Calculated properties

[r²SCAN] Sc₂WC₂ [C2/m]: atomic volume = 13.8 Å³ per atom
[r2SCAN+rVV10] cubic Laves phase LaAl2 [Fd-3m], (311) surface: surface energy σ = 1.31 J/m2
[r²SCAN] SrAc₂O₄ [I4̄2d]: rigidity modulus = 31 GPa, modulus of elasticity in tension = 85 GPa
[PBEsol] RbSnInBr5Cl [P1]: direction-averaged optical dielectric constant = 3.499, n∞ (orientational average) = 1.871
[HSE06] C₄H₉CuNO₃ [P2₁/c]: computed Eg (direct) = 4.14 eV
[r2SCAN+SOC] TaTiSi₄ [P2/c], biaxial ε∥ = -0.75%, (100) plane: density of electronic states g(E) within roughly 0.4 eV on either side of the Fermi level = 0.263 states/eV per atom
[r2SCAN+rVV10] SrCd₂Sb₂ [P3̄m1], 300 K: lattice thermal conductivity (κl) along [100] = 3.0 W/(m·K), lattice thermal conductivity along the b axis = 3.0 W/(m·K), lattice part of the thermal conductivity along c = 2.0 W/(m·K); vs experiment: thermal conductivity = 2 W/(m K) (polycrystal, 300 K, less the electrons' part)
[r²SCAN] Ti₄ZnGa₅ [P4/m]: atomic volume = 15.4 Å³ per atom
[r2SCAN+rVV10] CuAuSn₂Se₄ [Fmm2]: bulk modulus B = 36 GPa
[r²SCAN] Ti4Pd5Cu [P4/mmm]: principal component of the electric field gradient at the copper site = 5.27 ×10²¹ V/m², EFG asymmetry (Cu) = 0.00, magnitude of e²qQ/h at the Cu site = 28.0 MHz, highest NQR transition frequency for Cu = 14.0 MHz
[DD-RSH-CAM] ZnBeSe₂ [I4̄2d], vacancy on the selenium sublattice (remark: further charges may be stable): (+2/0) CTL above the VBM = 1.75 eV, (+2/0) CTL below the CBM = 2.29 eV, (0/-2) CTL above the VBM = 3.50 eV, (0/-2) CTL below the CBM = 0.54 eV
[r²SCAN] KSbO₂ [C2/c]: mh* (9° from c) = 0.87 m_0, mh* (∥ b) = 6.9 m_0, hole effective mass at 9° from the normal to the bc plane = 10 m_0